Computed values

## Sc2Ni6C in Fm-3m
DFT-r2SCAN results
mean Bader charge on scandium atoms: 1.56 e
mean Bader charge on nickel atoms: -0.34 e
mean Bader charge on carbon atoms: -1.06 e

## ordered PbSe₀.₃₇₅Te₀.₂₅S₀.₃₇₅ in P2/m
HSE12 results
computed energy band gap: 0.79 eV

## ordered Sc₀.₅In₀.₂₅Al₀.₂₅N in R3m
MS2 results
computed direct band gap: 1.933 eV

## P6₃mc MoN(101̄0)/I4₁/amd BaCu₂O₂(001) Schottky contact
r2SCAN+rVV10 with HSE06 band edges results
remark: this method failed a lab check: a barrier's change between two metals on one substrate
electron injection barrier: 1.85 eV
hole injection barrier: 0.732 eV

## Ge2OF4 in Cc
r2SCAN+rVV10 results
V/N: 16.3 Å³/atom

## Ba6Mg11F34 in P-1
DFT-r2SCAN results
V/N: 13.2 Å³/atom
experiment: volume = 13.25 Å³/atom (diffraction)

## high-pressure clinoenstatite (MgSiO3) in C2/c, Li on Mg's site, site 4e at 0 0.73 0.25, in the growth that favours it most
r2SCAN with HSE06 band edges results
remark: further charges may be stable
E_f(q = 0, EF = E_VBM): 1.42 eV
E_f(q = -1, EF = E_VBM): 3.25 eV

## InGa2S2 in R3m
DFT-PBEsol results
crystal density: 5.274 g/cm3
⟨dNN⟩: 2.617 angstrom
a-axis length: 3.744 angstrom
lattice parameter c: 24.78 angstrom
⟨dNN⟩ (S site, 6-fold coordination): 2.671 angstrom

## Zn₂GeAs₃ in Cm
DFT-HSE06 results
computed energy band gap: 0.00 eV

## RbPN₂ in C2/c
DFT-r2SCAN results
formation energy from the elements: -0.66 eV atom⁻¹

## orthorhombic ZrMo₂O₈, uniaxial [001] strain of +2%, laterally clamped
DFT-PBEsol results
low-frequency dielectric constant: 12.7

## Zr₃N₄(0001) surface in R3̄m
DFT-PBEsol results
surface formation energy: 0.93 J/m2

## Y₃Mg₃AuAl₂ in P6̄2m
DFT-r2SCAN results
imaginary part of the interband dielectric function at 3 eV: 8.5
imaginary part of the interband dielectric function at 5 eV: 7.0

## Ho₂CuO₄ in Cmce
DFT-r2SCAN results
remark: 4f moments left out
maximum local magnetic moment: 0.50 μB
volume magnetization μ0M: 0.00 T
ferromagnetic stabilization energy relative to the lowest competing magnetic order: -93 meV per magnetic atom

## I₂Br in P1
PET-OMAD-S+D3(BJ) (machine-learned potential) results
V/N: 35.9 Å³/atom

## C5H8Cl3MnNO in P21/c
r2SCAN+rVV10 results
net magnetic moment μ: 0.00 Bohr magnetons per atom

## BiCrGeO₆ in P4₂nm
r2SCAN+U results
K/G: 1.98
speed of sound (longitudinal): 6.87 km/s
transverse elastic wave velocity vt: 3.77 km/s
average acoustic velocity: 4.20 km/s
Debye temp.: 564 K
minimum lattice thermal conductivity κ_min: 1.6 W/(m·K)

## Ta₄Nb₃Pd in P4/mmm
DFT-r2SCAN results
reflectivity (450 nm): 50 %
reflectivity (550 nm): 58 %
reflectivity (633 nm): 63 %
reflectivity (650 nm): 64 %

## Pt5Cu4 in I4/mmm
DFT-r2SCAN results
B0: 219 GPa

## melt-quenched amorphous Si-Ge-Al-B-O (cation ratio Si:Ge:Al:B = 46:29:13:12)
r2SCAN+rVV10 results
remark: a learned potential made the glass
harmonic lattice specific heat CV at 100 K: 0.254 J g⁻¹ K⁻¹
harmonic lattice specific heat CV at 150 K: 0.382 J g⁻¹ K⁻¹
harmonic lattice specific heat CV at 200 K: 0.488 J g⁻¹ K⁻¹
harmonic lattice specific heat CV at 250 K: 0.576 J g⁻¹ K⁻¹
harmonic lattice specific heat CV at 300 K: 0.649 J g⁻¹ K⁻¹
harmonic lattice specific heat CV at 400 K: 0.759 J g⁻¹ K⁻¹

## orthorhombic BaGe₂, temp. 300 K
DFT-r2SCAN results
ω at 50% κph accumulation: 31 cm^-1
ω at 90% κph accumulation: 63 cm^-1

## Cu₄ZrSe₄ in I4̄2m
DFT-r2SCAN results
occupation n_3d per Cu atom: 9.8
barycentre of the filled part of the Cu 3d band referenced to the valence band edge Ev: -1.94 eV
occupation n_4d per Zr atom: 3.1
barycentre of the filled part of the Zr 4d band referenced to the valence band edge Ev: -3.09 eV
occupation n_4p per Se atom: 4.7
barycentre of the filled part of the Se 4p band referenced to the valence band edge Ev: -3.49 eV

## SrPdTeO₆ in P312
DFT-r2SCAN results
average electron effective mass: 2.90 m0

## Ba₈SrCa₂ in C2/m
DFT-r2SCAN results
formation energy from the elements: -0.01 eV atom⁻¹